Simulation summary

compound; space group; case; measured; method; remark; result
CaPt₂Ga₂; No. 129; -; -; r²SCAN; -; "Ca-site V_zz 1.40 ×10²¹ V/m²; electric field gradient asymmetry η at the calcium nucleus 0.00; modulus of the calcium nuclear quadrupole coupling e²Qq/h 1.39 MHz; highest ν_NQR(Ca) 0.297 MHz"
K₂AgNbO₄; No. 82; using the K₂NaNbO₄ cell parameters; -; GGA-PBEsol; -; static ε_r 8.1
NaHSeO4; P21/c; -; -; r²SCAN; -; "root-mean-square displacement of sodium atoms along a at 298 K 0.134 Å; root-mean-square displacement of sodium atoms along b at 298 K 0.138 Å; rms vibrational amplitude of sodium in the c direction at 298 K 0.136 Å; root-mean-square displacement of hydrogen atoms along a at 298 K 0.186 Å; root-mean-square displacement of hydrogen atoms along b at 298 K 0.147 Å; rms vibrational amplitude of hydrogen in the c direction at 298 K 0.188 Å"
CaYCo₄; No. 216; -; -; r²SCAN+DMFT at 600 K with a fixed double counting; with mostly assumed scattering; electronic thermal conductivity κ_e in the paramagnetic state at 600 K from DMFT 17.6 W/m·K
Ruddlesden–Popper Cs₂SnI₂Cl₂; -; -; -; r²SCAN+rVV10; -; "in-plane (ab) electron effective mass 0.25 m_e; electron effective mass along the c axis 2.8 m_e"
Ca₂P; No. 166; -; -; r²SCAN; -; bulk modulus B_0 21 GPa
Sr₂Pb₂ErCu₃O₈; No. 123; -; -; r²SCAN; -; net magnetic moment excluding 4f moments 0.00 μB per formula unit
Fe2Pd8Au; C2/m; (100) surface, 13.2 Å film; -; GGA-PBEsol; -; magnetic moment per atom 0.82 μ_B/atom
MnO(SO₄); No. 15; (111̄) face, outermost layer O, subsurface Mn, from the bulk band edges; -; r²SCAN+U; -; CBM depth below vacuum 6.26 eV
BaCaSn; Pnma; -; -; a thermal average over PBEsol's bands (fitted to HSE06's, with spin-orbit coupling); -; hole conductivity effective mass (HSE06 bands) 0.723 m_e
BaBiAuSe₃; No. 11; -; -; r²SCAN+rVV10; -; electron effective mass m* 0.39 m_e
BaSiO₃; No. 15; for T = 600 K; -; r²SCAN; -; "cutoff frequency for 50% of the phonon heat transport 45 cm-1; cutoff frequency for 90% of the phonon heat transport 144 cm-1"
Bi₂FeTiO₆; No. 1; for T = 300 K; -; r²SCAN+U; -; "lattice thermal conductivity κ_L of an individual 100 nm crystallite along the a axis 2.1 W/m·K; single-grain lattice thermal conductivity κ_l (b axis, 100 nm grain) 1.9 W/m·K; intragrain lattice thermal conductivity along c for a grain size of 100 nm 1.8 W/m·K"
Cu3GeO4; Pmn21; -; -; r²SCAN; -; "root-mean-square displacement of copper atoms along a at 298 K 0.101 Å; root-mean-square displacement of copper atoms along b at 298 K 0.099 Å; rms vibrational amplitude of copper in the c direction at 298 K 0.144 Å; root-mean-square displacement of germanium atoms along a at 298 K 0.074 Å; root-mean-square displacement of germanium atoms along b at 298 K 0.075 Å; rms vibrational amplitude of germanium in the c direction at 298 K 0.106 Å"
MnGa4; Im-3m; -; ordered moment = 0.8 μB (for Mn, at 1.5 K, by neutron powder diffraction, on a polycrystal); optB86b-vdW; -; local spin moment on Mn 1.15 μB
C₂H₆FeO₆; No. 14; -; -; r²SCAN+U+rVV10; -; "largest sphere-integrated spin magnetisation 3.49 μB; average spin splitting in the highest 1 eV of occupied states 0.001 eV; average spin splitting in the lowest 1 eV of unoccupied states 0.021 eV; total energy of the lowest non-AM ordering minus that of the lowest AM ordering 0.1 meV per magnetic atom"
Ga₄Al₃As₇; No. 1; -; -; GFN1-xTB (tight binding); -; volume per atom 23.0 Å³ per atom
Ca₅Mg; No. 12; -; -; r²SCAN; -; "ΔE_hull 29 meV per atom; cohesive energy per atom 2.02 eV atom⁻¹; crystallographic density D_x 1.58 g/cm3"
P42/mnm RuO2(110) on P-6m2 MoP(10-10); -; -; -; r²SCAN+rVV10; -; "ideal work of separation (W_sep) 2.64 J/m2; smallest cross-interface atomic separation 1.60 Å; Φ(RuO₂) − Φ(MoP) 0.0754 eV"
Zr₀.₃₆La₀.₂₆Si₀.₂₆Ti₀.₁₂O₁.₈₇ glass; -; -; -; r²SCAN+rVV10; "a learned potential made the glass; this method failed its lab check; its conductivities tend to be low"; "Allen–Feldman thermal conductivity κ_AF at 300 K 0.775 W/m·K; D_th at 300 K 0.347 mm²/s"
TiPtAu; No. 129; -; -; r²SCAN; -; "cell length a 3.373 Å; lattice parameter c 8.534 Å; crystallographic density D_x 15.05 g/cm3; average distance from each atom to its closest neighbor 2.695 Å"
Ce₂PoO₂; No. 139; -; -; r²SCAN; -; "size of the spin moment per cerium atom with spin-orbit interaction included 0.91 μB; total spin mag. moment incl. SO coupling 1.98 μB per formula unit"
Ru₂Zn₆Ge; No. 12; -; -; r²SCAN; -; "dip position in the reflection spectrum 400 nm; reflectance at the dip minimum 45 %"
Ti2NbFe; P4/mmm; -; -; r²SCAN; -; bulk modulus B_0 137 GPa
SrZnBiH; P3m1; -; -; r²SCAN; -; "ΔE_hull 0.0 meV per atom; cohesive energy per atom 2.60 eV atom⁻¹; crystallographic density D_x 6.69 g/cm3; E_form (SOC) -0.604 eV atom⁻¹"
AuSb2; Pa-3; wavelength: 633, thickness: 10; -; r²SCAN; -; "plasma energy (minimum over polarisation directions) 4.86 eV; E_p,mid/E_p,max of the three principal plasma energies 1; reflectance at 633 nm 63 %; plasmonic quality factor −ε_1/ε_2 at 633 nm 0.12; CIELAB lightness 83; a* 2"
Zn25Be2S26; Imm2; -; -; r²SCAN; -; volume per atom 19.5 Å³ per atom
Co4PtNi4; I4/mmm; -1.2% uniaxial strain along [100]; -; EAM (force field); -; volume per atom 11.2 Å³ per atom
V₃BrCl₂F₆; No. 12; -; -; r²SCAN+U+rVV10; -; formation enthalpy -2.54 eV atom⁻¹
Li₃Au₄Zn; No. 123; -; -; PBEsol+D3(BJ); -; density of states N(E) averaged over approximately E_F ± 0.2 eV 0.265 states/eV per atom
CsK₂BiF₆; No. 146; -; -; GGA-PBEsol; -; "lowest zone-centre optic mode frequency (negative when imaginary) 57.63 cm-1; average high-frequency dielectric constant 2.248; static refractive index n(0) averaged over directions 1.499; signed birefringence (n_ε − n_ω) -0.017"
Cd4Se3S; Pmn21; -; -; r²SCAN+rVV10; -; calculated E_g of the non-polar reference phase 0.82 eV